First-principles data

- In4Te2SeS, sheet: PBEsol (remark: doubtful) electron affinity 4.21 eV
- (11$\bar{2}$0) SnGeSeTe surface (#160), t$_{film}$ = 10.6 Å: vdW-DF-C09 surface electron affinity 4.12 eV
- low quartz (SiO$_{2}$), (0001) facet, t$_{film}$ = 12.9 Å: SCAN surface electron affinity 4.48 eV [measured: SiO2 (amorphous): surface electron affinity 0.9 eV (298 K)]
- Al5PAs3Sb (R3m), (11-20) surface, 6.1 Å film: PBE surface electron affinity 5.00 eV
- H$_{2}$FeO$_{2}$, nanosheet, biaxial strain ε$_{∥}$ = -0.5%: r2SCAN electron affinity 1.06 eV
- (111) Ge surface, 19.5 Å film with H-terminated surfaces: r2SCAN surface electron affinity 3.81 eV
- lanthanum scandium aluminum oxide La$_{2}$ScAlO$_{6}$ (#148), (11$\bar{2}$0) facet, t$_{film}$ = 11.1 Å: PBE surface electron affinity 2.10 eV
- GaIn$_{3}$Se$_{3}$S, nanosheet, biaxial strain ε$_{∥}$ = +2.4%: PBE electron affinity 4.45 eV
- (11$\bar{2}$0) Al$_{4}$PAs$_{2}$Sb surface (#160), t$_{film}$ = 4.1 Å: r2SCAN surface electron affinity 3.68 eV
- indium iodide InI (#63), (001) facet, t$_{film}$ = 9.3 Å: PBE surface electron affinity 3.42 eV
- BiSb$_{3}$Se$_{3}$Te$_{3}$ (#6), nanosheet, 1-layer-thick film: LAK (remark: doubtful) surface electron affinity 3.88 eV
- LiGaAsI (R3m), (11-20) surface, 8.3 Å film: PBE surface electron affinity 3.72 eV
- GeSb$_{2}$Te$_{4}$ (#160), nanosheet, thickness of 2 layers: vdW-DF2 (remark: doubtful) surface electron affinity 5.25 eV
- indium aluminum sulfide InAlS$_{3}$ (#148), (10$\bar{1}$0) facet, t$_{film}$ = 7.3 Å: HSE06@PBE surface electron affinity 4.69 eV
- SnSSe (#156), nanosheet, thickness of 2 layers: r2SCAN+D3(BJ) surface electron affinity 5.48 eV
- (11$\bar{2}$0) TiSiC$_{2}$ surface (#160), t$_{film}$ = 4.8 Å: PBEsol surface electron affinity 4.11 eV
- (001) rutile SnO$_{2}$ surface (#136), t$_{film}$ = 6.4 Å: HSE06@PBE surface electron affinity 5.92 eV [measured: SnO2 (P42/mnm): surface electron affinity 4.9 eV]
- MoSeTe, nanosheet: r2SCAN (remark: doubtful) electron affinity 4.32 eV
- monoclinic InSe (#12), nanosheet, thickness of 2 layers: LDA surface electron affinity 4.25 eV [measured: InSe (layered, R3m): surface electron affinity 4.45 eV (few layers)]
- Ge$_{2}$CO$_{2}$ (#119), nanosheet, thickness of 3 layers: PBE0@PBE surface electron affinity 5.05 eV
- indium gallium nitride In$_{5}$GaN$_{6}$ (#157), (10$\bar{1}$0) facet, t$_{film}$ = 10.4 Å: HSE06 surface electron affinity 4.42 eV
- WSSe, nanosheet: LDA+SOC (remark: doubtful) electron affinity 4.35 eV
- PtSSe, nanosheet, bilayer, parallel stacking, S over Se: r2SCAN (remark: doubtful) electron affinity 4.19 eV
- (100) AlGa$_{2}$P$_{2}$Sb surface (#119), t$_{film}$ = 8.1 Å: HSE06@PBE surface electron affinity 3.80 eV
- sinoite (Si$_{2}$N$_{2}$O), (010) facet, t$_{film}$ = 5.5 Å: PBE0@PBE surface electron affinity 2.99 eV
- calcium fluoride CaF$_{2}$, (010)-oriented film, thickness ≈ 7 Å, Br substituted for the outermost F: PBEsol electron affinity 2.35 eV
- rhombohedral WS$_{2}$, nanosheet, thickness of 2 layers: rVV10 (remark: doubtful) surface electron affinity 3.99 eV
- ordered GaSe$_{0.75}$S$_{0.25}$, nanosheet, biaxial strain ε$_{∥}$ = -0.5%: HSEsol electron affinity 3.44 eV
- molybdenum telluride MoTe$_{2}$, nanosheet, bilayer, 180° twist, Te on top of Te: r2SCAN electron affinity 3.84 eV
- KO$_{3}$Br, (11$\bar{2}$0)-oriented film, thickness ≈ 12 Å, Se substituted for the outermost O: PBEsol electron affinity 3.56 eV
- GeSb$_{2}$SeTe$_{3}$ (#160), nanosheet, 1-layer-thick film: HSE06 (remark: doubtful) surface electron affinity 4.79 eV
- 1T-SnSe$_{2}$, nanosheet, thickness of 4 layers: PBE+D3(BJ) surface electron affinity 5.29 eV [measured: SnSe2 (P-3m1): surface electron affinity 5.18 eV (n-type)]